First-principles data

According to CHGNet 0.3.0 (machine-learned potential), NbCo4Ti5 in P4/mmm has a volume of 14.1 Å³/atom. At the r2SCAN level, FrMgPO₄·6H₂O in F4̄3m shows a volume of 10.1 Å³/atom. At the PBEsol level, Ta₁₃Nb₂ in P4₂/mnm shows a volume of 18.1 Å³/atom. According to r2SCAN, Ba2YbNbO6 in Fm-3m has a volume of 14.8 Å³/atom. At the r2SCAN level, MgTiSb₂O₈ in Immm shows a volume of 11.1 Å³/atom. At the MS2 level, CaLa₂HfO₆ in R3̄ shows a volume of 14.5 Å³/atom. At the r2SCAN level, ZrAuAl in F4̄3m (under biaxial strain of -1% in the (001) plane) shows a volume of 20.5 Å³/atom. According to optB88-vdW, HfW in Fd-3m has a volume of 18.2 Å³/atom. At the r2SCAN level, Ta₃CrAl₂C in Fd3̄m shows a volume of 14.2 Å³/atom. At the r2SCAN+rVV10 level, SrMgPF in P4/nmm shows a volume of 19.6 Å³/atom. According to r2SCAN, ordered Hg₀.₃₇₅Cd₀.₆₂₅S in R3m has a volume of 25.6 Å³/atom. At the r2SCAN level, Ag₄SnSb in P4mm shows a volume of 20.8 Å³/atom. According to MACE-MPA-0 (machine-learned potential), ZrWN in P31m has a volume of 14.1 Å³/atom. At the r2SCAN level, LaMg₄ in Immm shows a volume of 26.4 Å³/atom. According to HSE06, chromium(II) sulfide (CrS) in P6₃/mmc (remark: not the ground state) has a volume of 16.7 Å³/atom. Experimentally, it has a volume of 14.81 Å³/atom (diffraction). At the r2SCAN level, ruthenium monophosphide (RuP) in P2₁3 shows a volume of 14.5 Å³/atom.